Computed values

Within HISS, tetragonal cadmium diphosphide (CdP<sub>2</sub>) in I4<sub>1</sub>22, tetragonal is found to have a HISS-predicted energy gap of 1.73 eV and a computed E<sub>g</sub>^dir − E<sub>g</sub> (HISS) of 0.76 eV. When CdP2 (P43212) is measured, the band gap is 2.06 eV (single crystal, 300 K). Within HISS, MgO in Fm-3m is found to have a HISS-predicted energy gap of 7.81 eV and a computed E<sub>g</sub>^dir − E<sub>g</sub> (HISS) of 0.00 eV. Experimentally, MgO (Fm-3m) has a band gap of 7.7 eV (approximate).